Computed values

Q: What does r²SCAN+rVV10 give for InBr in Fm3̄m?
A: The mean electron effective mass is 0.28 m_e.

Experiment gives unstrained In2O3 (Ia-3) an electron mass of 0.3 m_e (density-of-states).
Task: estimate the DFT-LDA result for In2O3 in Pbcn (+1% biaxial strain in the (001) plane).
Answer: mean electron effective mass 0.13 m_e

Q: What does GFN1-xTB (tight binding) give for w-BN (remark: doubtful)?
A: The mean electron effective mass is 1.34 m_e.

Task: estimate the DFT-LDA result for cubic antiperovskite K₃IO.
Answer: mean electron effective mass 0.30 m_e

Task: estimate the GLLB-SC result for zinc-blende AlP.
Answer: mean electron effective mass 0.33 m_e

Q: What does DFT-LDA give for CaCl₂ in Fm3̄m?
A: The mean electron effective mass is 0.73 m_e.

When CdSe (F-43m) is measured, the electron mass is 0.119 m_e (film, doped, 10.5 nm, 4.2 K, cyclotron resonance).
Q: What does SCAN give for zinc-blende CdSe in F4̄3m?
A: The mean electron effective mass is 0.08 m_e.

Q: What does DFT-LDA give for TlScF₄ in P4/mmm?
A: The mean electron effective mass is 0.58 m_e.

Q: What does r²SCAN+rVV10 give for LuI2Br in C2/m?
A: The mean electron effective mass is 1.05 m_e.

Experimentally, unstrained SiC (zincblende, F-43m) has an electron mass of 0.31 m_e.
Q: What does DFT (PBEsol) give for 3C-SiC in F4̄3m (+1% (110) biaxial strain)?
A: The mean electron effective mass is 0.29 m_e.

Q: What does GLLB-SC give for Sr₂ZnN₂ in I4/mmm?
A: The mean electron effective mass is 0.43 m_e.

Task: estimate the DFT (PBE) result for Al₃P₂As in P3m1.
Answer: mean electron effective mass 0.33 m_e

Q: What does DFT (PBEsol) give for GeSiC2 in P-4m2 (-1% uniaxial strain along [001])?
A: The mean electron effective mass is 0.30 m_e.

As measured, unstrained CaO (phase not stated) has an electron mass of 0.68 m_e (700 to 800 K, polaron, Hall mobility).
Q: What does GLLB-SC give for B1 CaO (under uniaxial strain of +1.6% in the [111] direction)?
A: The mean electron effective mass is 0.63 m_e.

As measured, unstrained ZnS (P63mc) has an electron mass of 0.28 m_e (experimental value quoted from Madelung's 1992 compilation).
Task: estimate the revPBE+D3(BJ) result for wurtzite ZnS (+1% (0001) biaxial strain).
Answer: mean electron effective mass 0.18 m_e

Task: estimate the DFT-LDA result for rock-salt CaS in Fm-3m.
Answer: mean electron effective mass 0.37 m_e